Calculated properties

crystal  symmetry  system  method  remark  result  lab value
Cs2MgPb  Cmcm, no. 63  -  MS1  -  computed widest gap near the Fermi level 0.258 eV; computed gap between filled and empty levels 0.258 eV  -
delafossite silver indium oxide  R-3m, no. 166  Hg-on-In substitution (HgIn), 1 out of 7  AM05  -  computed widest gap near the Fermi level 0.219 eV; computed gap between filled and empty levels 0.000 eV  undoped AgInO2 (R-3m): optical gap = 1.9 eV (optical onset)
Bi2SO6  C2/c  -  TASK  -  computed widest gap near the Fermi level 4.274 eV; computed gap between filled and empty levels 4.274 eV  -
Ni2SeS3  -  isolated sheet  optB88-vdW  -  computed widest gap near the Fermi level 0.361 eV; computed gap between filled and empty levels 0.361 eV  -
GaAl5Sb6  Pmm2, no. 25  Zn-on-Al substitution (ZnAl) (site 2 of 3), 1 out of 10  r2SCAN+SOC  -  computed widest gap near the Fermi level 0.946 eV; computed gap between filled and empty levels 0.000 eV  -
CdZn5O6  C222, no. 21  -  DD-RSH-CAM  -  computed widest gap near the Fermi level 3.203 eV; computed gap between filled and empty levels 3.203 eV  -
Ca4PAsBr2  P2/m, no. 10  I-on-Br substitution (IBr) (site 2 of 2), 1 out of 8  vdW-DF  -  computed widest gap near the Fermi level 1.715 eV; computed gap between filled and empty levels 1.715 eV  -
Ca3Mn2O7  Cmc21  Al substituting for Mn, 25% Al  DFT-HSE06  not the ground state  computed widest gap near the Fermi level 1.257 eV; computed gap between filled and empty levels 0.000 eV; net spin moment of the cell 8 μB; largest spin moment on one atom 2.888 μB  undoped Ca3Mn2O7 (Cmc21): band gap = 1.29 eV (polycrystal, 295 K, diffuse reflectance)
calcium aluminum silicon nitride  P21, no. 4  -  DFT-HSE06  -  computed widest gap near the Fermi level 4.747 eV; computed gap between filled and empty levels 4.747 eV  CaAlSiN3 (orthorhombic, Cmc21): band gap = 4.91 eV
Sn3Si5  I-42m, no. 121  Bi-on-Sn substitution (BiSn) (site 2 of 2), 1 out of 15  DFT-PBEsol  -  computed widest gap near the Fermi level 0.296 eV; computed gap between filled and empty levels 0.000 eV  -
BSi2P  I-42d  Al substituting for B, 1 in 10  DFT-PBEsol  -  computed widest gap near the Fermi level 0.208 eV; computed gap between filled and empty levels 0.208 eV  -
Rb2LaBiSe4  P2/m, no. 10  -  DFT-HSE06  -  computed widest gap near the Fermi level 2.345 eV; computed gap between filled and empty levels 2.345 eV  -
double perovskite strontium aluminum tantalate  -  Cu-on-Ta substitution (CuTa), dopant: Cu, 25%  HISS  -  computed widest gap near the Fermi level 4.283 eV; computed gap between filled and empty levels 1.770 eV  -
tetragonal lead(II) titanate  P4mm, no. 99  Se-on-Pb substitution (SePb), 1 out of 6  DD-PBE0  doubtful  computed widest gap near the Fermi level 1.701 eV  -
Cd5Zn3S3Se5  P3m1, no. 156  Ga-on-Cd substitution (GaCd) (site 1 of 5), dopant: Ga, 20%  DFT-HSE06  -  computed widest gap near the Fermi level 0.210 eV; computed gap between filled and empty levels 0.000 eV  -
Cu2MoSe4  I-42m, no. 121  neutral vacancy on the Mo sublattice (VMo), supercell size: 35 atoms  DFT-HSE06  -  computed widest gap near the Fermi level 0.824 eV; computed gap between filled and empty levels 0.042 eV  -